1. Ti2Rh6B (Fm-3m): r²SCAN R(450 nm) 71 %, R(550 nm) 63 %, R(633 nm) 60 %, R(650 nm) 59 %
2. AgAu14Al (P4/mmm): r²SCAN closest Au–Al contact distance 2.84 angstrom, nearest-neighbour Au–Au distance 2.86 angstrom, closest Ag–Au contact distance 2.89 angstrom
3. hexagonal AgPdZr (P63/mmc, no. 194): r²SCAN bandwidth of hyperbolic dispersion 0.00 eV, average interband ε₂ between 800 and 2500 nm 39
4. Ti5Fe3Rh5Sn5 (I-4m2): LDA shear modulus of elasticity 57 GPa, modulus of elasticity 154 GPa
5. CsCuC2 (P4/mmm): MACE-MPA-0 (machine-learned potential) (remark: without LO-TO splitting) highest-frequency Γ mode without LO–TO splitting 1903 cm⁻¹ [lab value: CsCuC2 (P42/mmc): highest zone-centre phonon 1945 cm⁻¹ (powder, Raman)]
6. triclinic Pu3SrRb2O12 (P-1, no. 2): r²SCAN hole mass mh at 12 degrees from [1−10] 8.5 mₑ, hole mass mh at 17 degrees from [11−1] 21 mₑ
7. cubic Mg6Sr4F19 (I23, no. 197): r²SCAN net magnetization 0.00 Bohr magnetons per atom
8. rhombohedral CoSnB2O6 (R-3, no. 148), 300 K: r2SCAN+U intragrain lattice thermal conductivity along a for a grain size of 100 nm 9.9 W/mK, b-axis κph within one 100 nm crystallite 9.9 W/mK, lattice thermal conductivity κL of an individual 100 nm crystallite along the c axis 6.7 W/mK
9. tetragonal Cu2Hf3Sc (P4mm, no. 99): r²SCAN Drude plasma energy ħΩ_p 3.60 eV, r.m.s. Fermi speed 3.44 ×10⁵ m/s, ρ0 × λ 14.3 ×10⁻¹⁶ Ω m², plasma frequency along the direction where it is lowest 2.62 eV, max. plasma freq. 4.00 eV, resistivity × MFP along the best axis 11.6 ×10⁻¹⁶ Ω m²
10. Sc4InGaS2 (P-6m2), 1 + 1 superlattice: PBEsol+SOC N(E) within ~0.4 eV of EF 0.567 states/eV per atom
11. orthorhombic Cu3BiS3 (P212121, no. 19): r²SCAN optical permittivity ε_opt 10.3, ionic dielectric constant 3.69, index of refraction (n) 3.21, optical birefringence 0.221, below-bandgap Fresnel reflectance 0.275, electronic polarisability 24.3 Å³ per formula unit
12. cubic iridium pernitride (Pa-3, no. 205): r²SCAN net magnetization 0.00 Bohr magnetons per atom
13. tetragonal zinc titanium nitride (I-42d, no. 122), neutral F in an interstitial position (F_i), simulation box of 40 atoms: LDA (remark: doubtful) total spin magnetic moment of the cell 0.479 μB, largest local magnetic moment (spin contribution) 0.060 μB
14. hexagonal Y2CSb (P63/mmc, no. 194): r²SCAN C11 138 GPa, C12 63.0 GPa, C13 58.8 GPa, C33 176 GPa, C44 54.4 GPa
15. rhombohedral NbTi4La3Ba3O18 (R3m, no. 160): r²SCAN number of electrons in occupied 5p states per Ba atom 5.9, occupied Ba 5p band center relative to the valence band maximum -9.98 eV, number of electrons in occupied 5d states per La atom 1.1, occupied La 5d band center relative to the valence band maximum -2.58 eV, number of electrons in occupied 4f states per La atom 0.2, occupied La 4f band center relative to the valence band maximum -1.60 eV
16. monoclinic SnPdTe4 (C2/m, no. 12), in the PdSnSe4 lattice: r2SCAN+D3(BJ) ⟨dNN⟩ 2.663 angstrom, average distance from the Te site to its 3 nearest neighbors 2.725 angstrom
17. cubic CdNaF3 (Pm-3m, no. 221): PET-MAD-S 1.6+D3(BJ) (machine-learned potential) polycrystalline shear modulus in the Voigt-Reuss-Hill approximation 22.09 GPa, E_Hill 59.82 GPa, C11 143.6 GPa, C12 30.87 GPa, C44 10.37 GPa, Poisson's ratio νH in the Hill approximation 0.354
18. orthorhombic SnTiBa2O6 (Amm2, no. 38), neutral Ba self-interstitial (Ba_i), simulation box of 30 atoms: HSE (remark: doubtful) computed largest energy gap near the Fermi level 1.264 eV
19. Heusler TiRu2Si, holes: HSE06 with spin–orbit coupling (PF/τ)_max (300 K, abs(S) ≥ 100 μV/K) 5.5 ×10¹⁰ W/(m K² s)
20. fcc Ag(111) on a fluorite CaF2(111) substrate: r2SCAN+rVV10 with HSE06 band edges (remark: this method failed a lab check: a barrier's change between two metals on one substrate) φBn 3.64 eV, φBp 5.85 eV
21. orthorhombic Ga5Ir6Ni (Immm, no. 71): r²SCAN d ln μ/d ln V of the magnetic moment μ 1.23, B 249 GPa
22. orthorhombic Ga3PdLa2 (Fmmm, no. 69): r²SCAN C11 64.5 GPa, C12 61.9 GPa, C13 66.0 GPa, C22 133 GPa, C23 50.6 GPa, C33 135 GPa
23. cubic IrRuY2 (Fm-3m, no. 225): r²SCAN mean Bader atomic volume of yttrium 13.9 Å3, mean Bader atomic volume of ruthenium 23.6 Å3, mean Bader atomic volume of iridium 27.3 Å3
24. orthorhombic AlGa3BSb5 (Imm2, no. 44): PET-MAD-S 1.6 (machine-learned potential) wavenumber of the lowest-lying optical phonon at the Brillouin zone centre (negative if imaginary) 50.79 cm⁻¹, mean phonon thermal conductivity κph at a temperature of 300 K 21.65 W/mK, mean κ_lat of the monoisotopic crystal at T = 300 K 22.24 W/mK